First-principles data

NiPdV2O8 (P-3m1, trigonal) was studied in r2SCAN+U, where its Vzz at the Ni nucleus equals 0.27 ×10²¹ V/m², its asymmetry parameter η of the Ni EFG tensor equals 0.00, its modulus of the nickel nuclear quadrupole coupling e²Qq/h equals 1.06 MHz, its position of the highest-frequency peak in the nickel NQR spectrum equals 0.531 MHz, its Vzz at the V nucleus equals 2.28 ×10²¹ V/m² and its asymmetry parameter η of the V EFG tensor equals 0.00.
Within r²SCAN, anticotunnite Li2O (-2.4% biaxial strain in the (001) plane) is found to have a static dielectric constant of 11.1. Experimentally, Li2O (Fm-3m) has a static permittivity of 8.06 (by infrared reflectivity, on a single crystal).
Ti4CrC5 (R-3m, rhombohedral) was studied in r²SCAN, where its shortest Cr–C bond length equals 2.09 Å and its shortest Ti–C bond length equals 2.15 Å.
Within r²SCAN, V2Cr3 (I4/mmm, tetragonal) (remark: metallic, and in good metals electrons carry most of the heat) is found to have a Pugh ratio (K/G) of 1.51, a vl of 5.76 km/s, a vt of 3.42 km/s, a Debye sound velocity vD of 3.78 km/s, a θ_Debye of 482 K and a theoretical minimum κL of 1.3 W m-1 K-1.
Within r2SCAN + spin-orbit coupling, negative charge carriers (e⁻) in LiUO2(AsO4)·4H2O (P4/n, tetragonal) (remark: The electrons are so heavy that they may hop rather than move in bands, which the calculation assumes) is found to have a S (900 K, doping 1e+18 cm⁻³) of -909 uV/K, a S (900 K, doping 1e+19 cm⁻³) of -710 uV/K, a S (900 K, doping 1e+20 cm⁻³) of -512 uV/K and a S (900 K, doping 1e+21 cm⁻³) of -313 uV/K.
Within r2SCAN+rVV10, In2SnSe5 (P1, triclinic) is found to have a Pugh ratio (K/G) of 1.77, a vl of 2.60 km/s, a vt of 1.48 km/s, a Debye sound velocity vD of 1.64 km/s, a θ_Debye of 154 K and a theoretical minimum κL of 0.31 W m-1 K-1.
Hf3Mn2Co (P4/mmm, tetragonal) was studied in revTPSS, where its largest atomic magnetic moment equals 0.69 Bohr magnetons, its magnetization equals 0.04 T, its magnitude of the spin polarization at the Fermi level equals 60 % and its min(E_non-FM) − EFM equals -6 meV per magnetic atom.
A sheet of AlAsSiS (P3m1) (2 layers) was studied in r2SCAN+D3(BJ), where its cleaving energy equals 0.30 J m-2.